DFT results

With DFT (r2SCAN), we obtain for tetragonal ordered YIn0.8Ga0.2 (P4/mmm) (remark: metallic, and in good metals electrons carry most of the heat) a B/G of 2.38, a longitudinal sound velocity of 3.94 km/s, a shear sound velocity of 2.05 km/s, a vm of 2.29 km/s, a characteristic Debye temperature Θ of 231 K and a theoretical minimum κL of 0.51 W/mK. With r2SCAN+rVV10 with HSE06 band edges, we obtain for P4/mmm MnPt(101) on R-3m Sr3V2O8(0001) (remark: this method failed a lab check: a barrier's change between two metals on one substrate) a φBn of 0.929 eV and a φBp of 4.30 eV. Calculations on Y3Cu4Ge4 (Immm) with DFT (r2SCAN) yield a ρλ product along the least favorable axis of 28.6 ×10⁻¹⁶ Ω m². Calculations on O vacancy in Ga7AlO12 (P-1) (site 2i at 0.45 0.22 0.44, in the growth that favours it most) with r2SCAN with HSE06 band edges (remark: further charges may be stable) yield an E_f(q = +2, EF = E_VBM) of -4.05 eV, an E_f(q = +1, EF = E_VBM) of -0.97 eV and an E_f(q = 0, EF = E_VBM) of 1.65 eV. Calculations on monoclinic ordered YOI0.75Br0.25 (Cm) with MACE-MPA-0+D3(BJ) (machine-learned potential) yield a K0 of 24 GPa. With SOGGA, we obtain for hexagonal Hf2Al (P-62m) (remark: without LO-TO splitting) a highest optical phonon frequency at Γ of 328 1/cm. Calculations on Fm-3m HfN(100) on P21/c MoO2(10-1) with r2SCAN+rVV10 yield an interfacial work of separation of 2.28 J/m², a shortest nearest-neighbor distance across the interface of 1.99 Å and a ΔΦ (HfN relative to MoO2) of -2.60 eV. Calculations on monoclinic Li3Ni2PtO6 (C2/m) with r2SCAN+U yield a density of states at the Fermi level with spin-orbit coupling of 0.47 per eV per atom. With DFT (r2SCAN), we obtain for MnZn5 (Cm) (remark: metallic, and in good metals electrons carry most of the heat) a B/G of 2.25, a longitudinal sound velocity of 4.36 km/s, a shear sound velocity of 2.30 km/s, a vm of 2.57 km/s, a characteristic Debye temperature Θ of 317 K and a theoretical minimum κL of 0.85 W/mK. With DFT (r2SCAN), we obtain for X2-Y2SiO5 (C2/c) (at 300 K) an a-axis lattice thermal conductivity of 3.7 W/mK, a lattice contribution to the b-axis thermal conductivity of 3.9 W/mK and a κ_lat (c axis) of 3.6 W/mK. In the lab, Y2SiO5 (C2/c) shows a thermal conductivity of 4.4 W/(m K) (monoclinic C2/c, single crystal, 303 K, undoped) and a thermal conductivity of 4.4 W/(m K) (295 K). With DFT (r2SCAN), we obtain for Sc4RuCu2Zn (R-3m) a Sc 3d partial density of states at the Fermi level per eV per Sc atom of 0.74, a Ru 4d partial density of states at the Fermi level per eV per Ru atom of 0.29, a Cu 3d partial density of states at the Fermi level per eV per Cu atom of 0.15 and a Zn 3d partial density of states at the Fermi level per eV per Zn atom of 0.013. With hybrid DFT (HSE06), we obtain for Bi substituting for V (site 2 of 3) in V3SnO8 (P2) (1 in 6) an electronic density of states near the Fermi level (within about 0.4 eV) of 0.001 states/eV per atom, a net spin magnetisation per cell of 4 Bohr magnetons and a largest local magnetic moment (spin contribution) of 1.578 Bohr magnetons. Calculations on monoclinic SnTiSe4 (C2/m) with rev-vdW-DF2 yield a volume per atom of 24.1 A^3/atom. With r2SCAN+U, we obtain for rhombohedral Bi2CoAlO6 (R3) a frequency of the strongest IR mode of 401 1/cm, a highest infrared intensity among the vibrational modes of 1775 km/mol, a sum of IR intensities of 10375 km/mol and a maximum polar-mode LO frequency ωLO of 719 1/cm. With r2SCAN+U, we obtain for Co2InSnO6 (R3) an elastic modulus c11 of 322 GPa, an elastic modulus c12 of 150 GPa, an elastic modulus c13 of 116 GPa, an elastic modulus c33 of 240 GPa, an elastic modulus c44 of 71.9 GPa and an elastic modulus c14 of 6.4 GPa. Calculations on P63/mmc Mg(0001) on R-3m B6As(01-12) with r2SCAN+rVV10 yield a shortest nearest-neighbor distance across the interface of 2.39 Å and an interface dipole Δ of -0.461 eV. With vdW-DF, we obtain for LaAgNiZn (R3m) a lowest optical phonon frequency at Γ (imaginary shown as negative) of 67.17 1/cm. With DFT (r2SCAN), we obtain for trigonal LiSbTeO6 (P-31c) an energy separation ΔE to the next valence band of 0.00 eV. With r2SCAN+rVV10, we obtain for triclinic RbMnThS4 (P-1) an average electron effective mass of 2.50 mₑ. With r2SCAN+rVV10, we obtain for trigonal NaSrBiBr6 (P-31c) a volume per atom of 34.1 A^3/atom. With r2SCAN+SOC, we obtain for positive charge carriers (holes) in weberite-type La3NbO7 (Pnma) an absolute Seebeck coefficient S(T = 300 K) at doping level N = 1e+18 cm⁻³ of 650 μV/K, an absolute Seebeck coefficient S(T = 300 K) at doping level N = 1e+19 cm⁻³ of 452 μV/K, an absolute Seebeck coefficient S(T = 300 K) at doping level N = 1e+20 cm⁻³ of 257 μV/K and an absolute Seebeck coefficient S(T = 300 K) at doping level N = 1e+21 cm⁻³ of 86 μV/K. Calculations on Sr3ScCrO6 (R-3c) (at 600 K) with r2SCAN+U yield an ω at 50% κph accumulation of 92 1/cm and an ω at 90% κph accumulation of 344 1/cm. With hybrid DFT (HSE06), we obtain for HgZnS2 (R3m) a calculated minimum vertical gap between the valence and conduction bands of 1.39 eV, a calculated band gap including spin-orbit coupling of 1.38 eV and a calculated direct gap Eg,dir with spin-orbit coupling included of 1.38 eV. With r2SCAN+rVV10, we obtain for the Au(100) [Fm-3m]/In4Sn3O12(001) [P-1] interface a shortest nearest-neighbor distance across the interface of 2.23 Å and an interface dipole Δ of -0.51 eV.